Formula; Symmetry; Case; Functional; Remark; Result; measured
InGaZnO₄; P2/m; tungsten incorporated on the indium sublattice neighboring tin incorporated on the indium sublattice, an ordered alloy; hybrid DFT (HSE06); -; "pairing energy (isolated defects minus complex) for (Sn_{In}-W_{In})³⁺ from Sn_{In}⁺ + W_{In}²⁺ -0.69 eV; pairing energy (isolated defects minus complex) for (Sn_{In}-W_{In})²⁺ from Sn_{In}⁺ + W_{In}⁺ -0.37 eV"; -
HoRuB₄; Pbam; -; DFT (r2SCAN); -; "electric field gradient V_zz at Ru 5.22 ×10²¹ V/m²; η of the EFG at Ru 0.47; size of the Ru NMR quadrupolar coupling C_Q 58.0 MHz; highest Ru NQR frequency 16.7 MHz"; -
ordered Si₀.₅Ge₀.₃₇₅Sn₀.₁₂₅; Pm; -; PET-OMAD-S (machine-learned potential); -; atomic volume 22.6 Å³/atom; -
LaAsP4; P21/m; -; r2SCAN+D4; -; total magnetic moment per atom 0.00 μ_B/atom; -
C15 UMn₂ (100); -; outermost layer a half layer of Mn, subsurface U; DFT (r2SCAN); -; E_surf 1.78 J/m2; -
OsGa₂; Fddd; -; DFT (r2SCAN); -; "electric field gradient V_zz at Ga -7.95 ×10²¹ V/m²; η of the EFG at Ga 0.00; size of the Ga NMR quadrupolar coupling C_Q 32.9 MHz; highest Ga NQR frequency 16.4 MHz"; -
RbTlSnI4; I4mm; -; hybrid DFT (HSE06); -; "calculated direct band gap 1.13 eV; calculated band-gap energy (incl. SOC) 0.91 eV; calculated SOC-corrected minimum direct gap 0.91 eV"; -
ordered CdTe₀.₅Se₀.₅; P4̄m2; selenium vacancy; r2SCAN+rVV10 with HSE06 band edges; further charges may be stable; "zero-phonon line (ZPL) for electron capture at q = +1 0.98 eV; average phonon energy for electron capture in charge state +1 11 meV; classical energy barrier to non-radiative electron capture by the defect in charge state +1 0.02 eV"; -
C14 ScOs₂; -; -; DFT (r2SCAN); -; ΔE_f -0.42 eV atom⁻¹; -
Pd₈In₂P; P4/mmm; -; DFT (r2SCAN); -; "unscreened Drude plasma energy 3.74 eV; minimum Drude plasma frequency over polarization directions 2.82 eV; plasmonic quality factor −ε_1/ε_2 at 633 nm 0.43; opaque-surface solar absorptance α_sol 36 %; luminous transmittance of a 10 nm thick film 21 %; hyperbolic spectral bandwidth Δ(ħω) 0.00 eV"; -
K₃CeY₂S₆; C2/m; -; r2SCAN+rVV10; -; "nearest-neighbour Y–S distance 2.77 Å; nearest-neighbour Ce–S distance 2.85 Å; nearest-neighbour K–S distance 3.14 Å"; -
ZnS₀.₀₆₂₅Se₀.₉₃₇₅/MgS₀.₇₅Te₀.₂₅ on GaAs(001); -; -; HSE06+SOC; -; "CBM of MgS₀.₇₅Te₀.₂₅ relative to ZnS₀.₀₆₂₅Se₀.₉₃₇₅ 0.485 eV; VBM of ZnS₀.₀₆₂₅Se₀.₉₃₇₅ relative to MgS₀.₇₅Te₀.₂₅ 0.125 eV; calculated band gap E_g of ZnS₀.₀₆₂₅Se₀.₉₃₇₅ 2.340 eV; calculated band gap E_g of MgS₀.₇₅Te₀.₂₅ 2.950 eV"; -
Sc₆Ge₂PTe₃; C2/m; -; DFT (r2SCAN); -; "stiffness coefficient c11 142 GPa; stiffness coefficient c12 39.7 GPa; stiffness coefficient c13 48.2 GPa; stiffness coefficient c22 143 GPa; stiffness coefficient c23 48.4 GPa; stiffness coefficient c33 131 GPa"; -
(H₃O)₂C₂O₂N₈; C2/m; -; r2SCAN+rVV10; -; "electric field gradient V_zz at C 1.36 ×10²¹ V/m²; η of the EFG at C 0.16"; -
RbCuZrSe₂S; Cmcm; -; hybrid DFT (HSE06); -; calculated energy gap 1.19 eV; -
Ba₃Cu₂Al₇; R3̄m; -; DFT (r2SCAN); -; "electric field gradient V_zz at Cu -1.02 ×10²¹ V/m²; η of the EFG at Cu 0.00; size of the Cu NMR quadrupolar coupling C_Q 5.43 MHz; highest Cu NQR frequency 2.72 MHz"; -
La2NiRhZn4; Amm2; (100) surface, ending in Zn over LaNi and, on the other side, ending in Zn over LaRh; DFT (r2SCAN); -; "average surface energy of the two slab faces 1.18 J/m2; half the trace of the mean surface stress tensor (tensile positive) 0.7 N/m"; -
Mn₂GaC MAX phase; P6₃/mmc; -; DFT (PBEsol); -; lowest optical phonon frequency at Γ (imaginary shown as negative) 94.04 cm-1; -
seligmannite (PbCuAsS₃); -; -; DFT (r2SCAN); -; "unit-cell edge length a 7.615 Å; unit-cell edge length b 8.148 Å; cell length c 8.954 Å"; a = 7.634, b = 8.076, c = 8.737 Å (diffraction, on the paper's own axes)
LiGaNpCl6; P42nm; -; r2SCAN+U; -; "depth of the opposite-spin VBM below the overall VBM 0.01 eV; energy separation between the spin-up and spin-down conduction band minima 0.72 eV"; -
K2ZrTiO5; Cmc21; -; r2SCAN+SOC; -; r²SCAN energy gap with spin-orbit interaction 4.04 eV; -
Zr₆RhTe₂; P6̄2m; -; DFT (r2SCAN); -; "CIELAB lightness 79; CIELAB red-green coordinate a* 0.00; CIELAB b* (+ yellow, − blue) 4; colour coordinate C* (CIELAB) 4"; -
La₂GaSi₂; C2/m; -; DFT (r2SCAN); -; "closest Si–Si contact distance 2.34 Å; nearest-neighbour Ga–Si distance 2.41 Å; nearest-neighbour La–Si distance 3.13 Å"; -
Sr2GaTaO6; I4/m; Ta on Ga's site; r2SCAN with HSE06 band edges; further charges may be stable; "number of singly occupied orbitals in the +2 charge state 0.00; number of singly occupied orbitals in the +1 charge state 1; number of singly occupied orbitals in the 0 charge state 2; number of singly occupied orbitals in the -1 charge state 3"; -
LiTlTmCl₅; C2/c; -; r2SCAN+rVV10; 4f levels left out; "convex hull distance ΔE_hull 28 meV per atom; density 4.19 g/cm3; ΔE_f with SOC -2.156 eV atom⁻¹"; -
SrZr3O4F6; Fm-3m; at 600 K; DFT (r2SCAN); -; "lattice heat conductivity 1.9 W/mK; phonon thermal conductivity of the isotopically pure crystal 1.9 W/mK; lattice contribution to the thermal conductivity with 100 nm grains 1.7 W/mK; lattice thermal diffusivity α_L 0.56 mm²/s; C_V 3.34 MJ/(m³ K); C_v-weighted anharmonic phonon linewidth as % of frequency 4.8"; -
NiCoGaO4; P4122; at 300 K; r2SCAN+U; -; "a-axis phonon thermal conductivity κ_ph 48 W/mK; lattice thermal conductivity κ_l in the b direction 48 W/mK; lattice part of the thermal conductivity along c 48 W/mK"; -
RbBeVO4; Pna21; -; DFT (r2SCAN); -; "average Bader volume per Rb atom 26.4 Å^3; average Bader volume per Be atom 1.4 Å^3; average Bader volume per V atom 7.5 Å^3; average Bader volume per O atom 16.8 Å^3"; -
Ni3Pt12Al; P4/mmm; -; DFT (r2SCAN); -; "nearest-neighbour Ni–Pt distance 2.71 Å; closest Pt–Pt contact distance 2.72 Å; nearest-neighbour Pt–Al distance 2.73 Å"; -
PtTh3Te2; P4/mmm; -; r2SCAN+rVV10; -; atomic volume 26.9 Å³/atom; -
AgZnF₃; R3̄c; -; DFT (r2SCAN); -; "mean net atomic charge of Ag from Bader analysis 0.80 e; mean net atomic charge of Zn from Bader analysis 1.52 e; mean net atomic charge of F from Bader analysis -0.77 e"; -
ZrMo; Imma; -; DFT (r2SCAN); -; incompressibility 146 GPa; -